First-principles data

crystal; symmetry; system; measured; method; remark; result
CuSn₄Sr; P2₁/m; -; -; DFT (r2SCAN); -; "mean Bader basin volume (Sr) 20.3 Å³; mean Bader basin volume (Cu) 16.3 Å³; mean Bader basin volume (Sn) 30.2 Å³"
Ag₂CaS₄U; Cm; -; -; DFT (r2SCAN); -; "electron mass (along b) 3.9 m_e; electron mass (at 6° from the normal to the bc plane) 6.8 m_e; electron mass (at 6° from c) 8.2 m_e"
AgInSe₂; R3̄m; -; AgInSe2 (I-42d): volume = 27.27 Å³/atom (diffraction); DFT (r2SCAN); -; volume 22.6 Å³ per atom
KLiS₂Sn; C2/m; -; -; DFT (r2SCAN); doubtful; hole mass (harmonic mean over directions) 2.390 m_e
As₄CdMgSn₂; I4̄; In substitutional on Cd, in the growth environment that most promotes this defect; -; r2SCAN+rVV10 with HSE06 band edges; further charges may be stable; "formation energy with Fermi level at valence band top (charge +1) -0.57 eV; formation energy with Fermi level at valence band top (charge 0) 0.26 eV"
As₄Ba₃O; P2₁/c; -; -; r2SCAN+rVV10; -; "bulk over shear modulus 2.03; longitudinal sound speed 3.24 km/s; transverse sound speed 1.77 km/s; mean sound speed 1.97 km/s; Debye temperature 193 K; minimum lattice thermal conductivity 0.41 W/(m K)"
WSTe on PbI2; -; -; -; r2SCAN+rVV10; -; "binding energy 12.15 meV/Å²; spacing 3.853 Å"
CaMg₁₁Zn; C2/m; -; -; DFT (r2SCAN); -; "states at the Fermi level per eV per atom of its element (Ca 3d) 0.77; states at the Fermi level per eV per atom of its element (Zn 3d) 0.004"
BiCuZn; F4̄3m; neutral Zn-on-Bi antisite defect, 24-atom cell, chemical potentials of the pure elements; -; DFT-PBEsol; -; defect formation energy 0.18 eV
MgPb₄SSe₄; I4/m; under an applied pressure of 3 GPa; -; BEEF-vdW; -; mean electron mass 0.22 electron masses
ZnInAsTe; R3m; Zn 2p3/2 core level; -; hybrid DFT (HSE06); -; binding energy from the valence band top 1018.69 eV
Cu₂O₂Sr; I4₁/amd; biaxial ε_∥ = -1%, (001) plane; unstrained Cu2O2Sr (I41/amd): band gap = 3.3 eV; DFT (r2SCAN); -; calculated smallest direct gap 2.067 eV
As₂Hg; P3̄m1; -; -; HSE06, on the structure from r2SCAN+D4, of the electrons alone, at long wavelengths; -; "birefringence in HSE06 0.503; refractive index in HSE06 3.496"
MnNaO₃Sc; R3m; -; -; r2SCAN+U; -; "largest atomic moment 3.95 μB; magnetisation 0.00 T; lead of parallel spins over the best other order -153 meV per magnetic atom"
EuOH; R-3m; -4.5% biaxial strain in the (0001) plane, other dimensions held; -; PET-OMat-S (machine-learned potential); -; lowest optical phonon at the zone centre (negative if imaginary) 92.77 cm⁻¹
FeGa₃Mn₂; Cmce; -; -; DFT (r2SCAN); -; "field gradient Vzz (Fe) -2.39 ×10²¹ V/m²; field gradient's asymmetry (Fe) 0.80"
FeSiTi; Pnma; -; -; DFT (r2SCAN); -; "plasma frequency 1.65 eV; rms Fermi velocity 2.46 ×10⁵ m/s; resistivity times mean free path 48.1 ×10⁻¹⁶ Ω m²; lowest plasma frequency 1.56 eV; highest plasma frequency 1.74 eV; resistivity times mean free path along best axis 43.8 ×10⁻¹⁶ Ω m²"
As₂BaSn; I4̄2d; -; -; r2SCAN+rVV10; -; calculated least direct gap with spin-orbit coupling 0.72 eV
delta-AuSn; -; single molybdenum impurity atom; -; DFT (r2SCAN); it replaces Au; "heat of solution at saturation 1.26 eV; change of volume -4.7 Å³ per solute atom; solute moment 1.3 μB"
CsNa₃P₄O₁₂·4H₂O; Imm2; holes; -; r2SCAN with spin–orbit coupling; The holes are so heavy that they may hop rather than move in bands, which the calculation assumes; "Seebeck coefficient at 600 K (doping 1e+18 per cm³) 789 μV/K; Seebeck coefficient at 600 K (doping 1e+19 per cm³) 590 μV/K; Seebeck coefficient at 600 K (doping 1e+20 per cm³) 392 μV/K; Seebeck coefficient at 600 K (doping 1e+21 per cm³) 189 μV/K"
Ge₂TaV₂; P4/mbm; uniaxial strain ε = +1% along [100]; -; PBEsol+DMFT; -; "largest lasting moment of a d shell in the paramagnet 0.252 μB; largest instantaneous moment of a d shell 1.871 μB; mass enhancement of the quasiparticles 1.251"
BaHgS₂; Pmc2₁; electrons as charge carriers; -; HSE06 with spin–orbit coupling; -; "Seebeck coefficient at 600 K (doping 1e+18 per cm³) -464 μV/K; Seebeck coefficient at 600 K (doping 1e+19 per cm³) -270 μV/K; Seebeck coefficient at 600 K (doping 1e+20 per cm³) -105 μV/K"
Ba₂Se₄Ti; -; (100) surface slab, with a thickness of about 7 Å, orientation given in the ordered crystal's own axes; -; HISS; -; calculated smallest direct gap 0.936 eV
Cr₂Mn₇Zr₃; R3̄m; -; -; DFT (r2SCAN); -; site moments (Cr) -2.88 μB
Sc6InP2Se3; C2/m; -; -; DFT (r2SCAN); -; "reflectance (450 nm) 31 %; reflectance (550 nm) 35 %; reflectance (633 nm) 40 %; reflectance (650 nm) 41 %"
CoIn₂NpO₈; C2/m; -; -; r2SCAN+U; -; "electrons per atom (filled shells, Co 3d) 7.0; band centre from the valence band top (filled shells, Co 3d) -3.18 eV; electrons per atom (filled shells, In 5s) 0.5; band centre from the valence band top (filled shells, In 5s) -5.23 eV; electrons per atom (filled shells, In 5p) 0.7; band centre from the valence band top (filled shells, In 5p) -3.58 eV"
RbLi2Br3; Immm; -; -; r2SCAN+rVV10; -; volume 26.9 Å³ per atom
As₂BaNa₃; Immm; -; -; r2SCAN+rVV10 shifted to the HSE06 gap; -; "calculated onset above band gap 0.07 eV; onset of direct absorption at 10 per μm 1.86 eV; direct absorption at 589 nm 16 per μm; efficiency of an ideal solar cell 0.5 μm thick by direct absorption 29.8 %"
CdCu₂Se₃SnTe; Cm; In substitutional on Cd, in the growth environment that most promotes this defect; -; r2SCAN+rVV10 with HSE06 band edges; -; formation energy with Fermi level in mid gap 0.19 eV
LuN₃Sc₂; P3̄m1; -; -; r2SCAN shifted to the HSE06 gap; -; "refractive index at long wavelengths 3.00; electronic permittivity 8.98; refractive index at 589 nm 3.55; birefringence at long wavelengths 0.010; birefringence at 589 nm 0.003; onset of direct absorption at 1 per μm 1.80 eV"
Hf3ZrSe3Te5; P3m1; -; -; optB88-vdW; -; density of states within about 0.4 eV of the Fermi level 0.202 states/eV per atom
AuGe₃La₂Zn₄; P4̄m2; -; -; DFT (r2SCAN); -; "reflectance (450 nm) 54 %; reflectance (550 nm) 54 %; reflectance (633 nm) 55 %; reflectance (650 nm) 56 %"